MS0 gives YLuN2 (P-3m1) (-1.2% biaxial strain in the (0001) plane) a volume of 13.7 Å³/atom. DFT-HSE06 gives CrGeOS (R3m, #160) a calculated band gap of 0.00 eV. DFT (LDA) predicts that the (110) surface of La2Ni2Au (Cmmm) (11.3 Å film) (remark: doubtful: it includes the strain energy of another functional's geometry) has a surface energy of 1.35 J/m2. DFT-r2SCAN predicts that Ga2Mo (Cmcm, #63) has a volume of 15.1 Å³/atom. DFT-r2SCAN gives ScLa2SbO7 (Imma, #74) (300 K) a lattice thermal conductivity (a) of 3.4 W/(m K), a lattice thermal conductivity (b) of 4.3 W/(m K) and a lattice thermal conductivity (c) of 3.3 W/(m K). DFT-r2SCAN predicts that Pb(OH)I (Pnma) has a gap slope with pressure of 50.0 meV/GPa, a calculated gap slope with log volume of -1.23 eV, a calculated least direct gap slope with log volume of -1.49 eV and a hydrostatic bulk modulus of 24.6 GPa. DFT-r2SCAN predicts that CaGe (P21/c) (elements: metals) has an energy of the cheapest swap of two unlike atoms of 3.17 eV. r2SCAN + SOC gives holes in La2O2(CN2) (P-3m1) a highest power factor over relaxation time (300 K) of 52 ×10¹⁰ W/(m K² s), a highest power factor over relaxation time (600 K) of 61 ×10¹⁰ W/(m K² s) and a highest power factor over relaxation time (900 K) of 60 ×10¹⁰ W/(m K² s). r2SCAN+rVV10 gives C17H18O4 (Cc) an energy above hull of 226 meV/atom, a cohesive energy of 4.92 eV/atom and a density of 1.33 g/cm³. DFT-HSE06 gives electrons as charge carriers in cubic perovskite AlNdO3 (Pm-3m, #221) a highest power factor over relaxation time (300 K) of 5.4 ×10¹⁰ W/(m K² s), a highest power factor over relaxation time (600 K) of 15 ×10¹⁰ W/(m K² s) and a highest power factor over relaxation time (900 K) of 27 ×10¹⁰ W/(m K² s). r2SCAN+rVV10 predicts that Ca5Sb3F (I4/mcm) (remark: without LO-TO splitting) has a highest zone-center phonon of 309 cm-1. r2SCAN+rVV10 gives ZrTl2S3 (P2_1/m, #11) a hole mass (at 22° from a) of 0.18 m_e, a hole mass (along b) of 1.0 m_e and a hole mass (at 11° from [101]) of 1.2 m_e. DFT (LDA) gives ZnGeSe (P3m1, #156) an elastic constant C13 of 55.48 GPa, an elastic constant C33 of 118.3 GPa, an elastic constant C44 of 50.20 GPa, a Poisson's ratio (Hill average) of 0.279, a longitudinal speed of sound in a polycrystal of 4.316 km/s and a transverse speed of sound in a polycrystal of 2.391 km/s. DFT-PBEsol predicts that NbZr2YO8 (I-4, #82) has a static dielectric constant of 34.2. r2SCAN+rVV10 predicts that PdSr2Sb (P2_1/m, #11) has an electrons per atom (filled shells, Pd 4d) of 9.7, a band centre from the Fermi level (filled shells, Pd 4d) of -2.58 eV, an electrons per atom (filled shells, Sb 5s) of 1.7, a band centre from the Fermi level (filled shells, Sb 5s) of -9.36 eV, an electrons per atom (filled shells, Sb 5p) of 4.6 and a band centre from the Fermi level (filled shells, Sb 5p) of -2.40 eV. r2SCAN+rVV10 gives amorphous Si54Mg26Ti20 oxide (remark: a learned potential made the glass; this method failed its lab check; its conductivities tend to be low) a Allen-Feldman thermal conductivity (100 K) of 0.486 W/(m K), a Allen-Feldman thermal conductivity (150 K) of 0.693 W/(m K), a Allen-Feldman thermal conductivity (200 K) of 0.836 W/(m K), a Allen-Feldman thermal conductivity (250 K) of 0.936 W/(m K), a Allen-Feldman thermal conductivity (400 K) of 1.11 W/(m K) and a Allen-Feldman thermal conductivity (500 K) of 1.17 W/(m K). r2SCAN with HSE06 band edges gives O vacancy in cubic La2O3 (Ia-3) an emission width at 300 K (hole capture at charge +1) of 0.50 eV. PBEsol on HSE06 bands + SOC predicts that AlInB2N4 (Pm, #6) has an electron mobility at 300 K (mean over directions) of 137.7 cm²/(V s). DFT-r2SCAN predicts that AgMgSc (I4mm, #107) has a mean Bader basin volume (Sc) of 15.2 Å³, a mean Bader basin volume (Mg) of 15.2 Å³ and a mean Bader basin volume (Ag) of 31.4 Å³. DFT-HSE06 gives CeBa2K3O6 (C2/m, #12) a calculated least direct gap of 0.45 eV. DFT-r2SCAN predicts that Pd5ScP (P4/mmm, #123) has an elastic constant (C11) of 240 GPa, an elastic constant (C12) of 160 GPa, an elastic constant (C13) of 117 GPa, an elastic constant (C33) of 270 GPa, an elastic constant (C44) of 53.6 GPa and an elastic constant (C66) of 92.6 GPa. N12 gives NbAs2 (C2/m, #12) ((100) in-plane biaxial strain of -1.5%) a lowest optical phonon at the zone centre (negative if imaginary) of 133.8 cm⁻¹. In experiments on Ti3SiC2 (P63/mmc), the shear modulus is 144 GPa (polycrystal, 298 K, resonant ultrasound spectroscopy), the Young's modulus is 340 GPa (298 K) and the Poisson's ratio is 0.2 (polycrystal). BEEF-vdW gives α-Ti3SiC2 an isotropic shear modulus of 141 GPa, an isotropic Young's modulus of 338 GPa, an isotropic Poisson's ratio of 0.197, an elastic constant C11 of 363 GPa, an elastic constant C12 of 88.1 GPa and an elastic constant C13 of 104 GPa. EAM (force field) gives NiPtCo2 (I4/mmm, #139) a lowest optical phonon at the zone centre (negative if imaginary) of 147.7 cm⁻¹. DFT-r2SCAN gives CaCs2H4 (I4/mmm, #139) an isochoric specific heat at 298 K of 0.388 J/(g K). r2SCAN+rVV10 predicts that BiEu2Ba2AsO (I4mm, #107) has a resistivity times mean free path along worst axis of 502 ×10⁻¹⁶ Ω m² and a spin polarisation of current of -57 %. rev-vdW-DF2 predicts that IrSr2 (Fm-3m, #225) has a formation energy of -0.11 eV/atom. r2SCAN with HSE06 band edges predicts that a vacant Ba site in DyBa2SbO6 (Fm-3m, #225) (in the growth regime where the defect forms most readily) (remark: further charges may be stable) has a formation energy with Fermi level in mid gap of -0.13 eV. DFT-r2SCAN predicts that BaIr2GeP (I4mm) has a mean Bader charge (Ba) of 1.33 e, a mean Bader charge (Ir) of -0.55 e, a mean Bader charge (Ge) of 0.01 e and a mean Bader charge (P) of -0.24 e. SOGGA predicts that BaAg2SiSe2Te2 (Fmm2) has a calculated smallest direct gap of 0.246 eV. r2SCAN+U gives V2O6As (P2_12_12_1, #19) an electron density of states mass of 5.9 m_e, an effective density of conduction states at 300 K of 3.6e+20 per cm³, a distance to the next conduction band of its spin of 0.00 eV, a distance to the conduction bottom of the other spin of 1.20 eV, a hole mass of 7.2 m_e and a hole density of states mass of 5.7 m_e. r2SCAN+rVV10 with HSE06 band edges gives a vacant O site in V2O5 (C2/m, #12) (Wyckoff position 4i (0.15, 0, 0.48), chemical potentials set by the decomposition products) (remark: further charges may be stable) a formation energy with Fermi level in mid gap of -0.72 eV.